Calculations on SrAlGe [#187] with r²SCAN yield an incompressibility of 52 GPa. With r²SCAN, we obtain for CsNbB2O6 [#31] a static dielectric constant ε0 of 9.6. With GGA-PBEsol, we obtain for TiMoSiC [P63mc] (on the lattice of TiMoAlC) a phonon resistivity ρph perpendicular to c at room temperature of 30.24 μΩ cm, a phonon-limited electrical resistivity ρc at room temperature of 53.62 μΩ cm, a λ of 0.728 and an electronic mean free path ℓ at room temperature of 3.142 nm. With GGA-PBEsol, we obtain for MgZnSe2 [#166] (remark: doubtful: the gap is so narrow that the bands may be inverted) a CBM effective mass of 0.22 m₀. Calculations on CaEu2H6 [#174] with the free ion's multiplets yield a free-ion μ_eff of the f ion at room temperature of 7.9 μB. Calculations on Ca3GeN [#221] with r2SCAN+rVV10 yield a ΔHf of -0.90 eV per atom. Calculations on CsLuS2 [#166] with r2SCANh yield a magnetization M of 0.00 Bohr magnetons per atom. Calculations on LiBiTe2 [#166] with rev-vdW-DF2 yield an atomic volume of 29.3 Å³/atom. With r2SCAN+U+rVV10, we obtain for cesium chromium trichloride (CsCrCl3) [#140] a ΔHf of -1.79 eV per atom. With HSE, we obtain for ZrSiC2 [P63mc] a calculated min. direct gap of 1.618 eV. With r²SCAN, we obtain for Sr2FeSbO6 [#87] a magnetization M of 0.00 Bohr magnetons per atom. Calculations on SiAsCl2 [#12] with HSE yield a calculated Eg of 2.94 eV. With r²SCAN, we obtain for Li3Pd [#225] an atomic volume of 14.5 Å³/atom. In experiments on it, the volume is 14.80 Å³/atom (diffraction). Calculations on Laves phase CsBi2 [#227] with r²SCAN yield a mass density of 7.81 g/cm³, a cohesive energy Ec of 2.10 eV per atom and a N(EF) of 0.44 per eV per atom. Calculations on LiI3·2H2O [#1] with r2SCAN, of the electrons alone yield an optical birefringence of 0.897 and an optical index n of 2.053. Calculations on α-mercurous molybdate with HSE yield a calculated minimum direct band gap of 2.77 eV.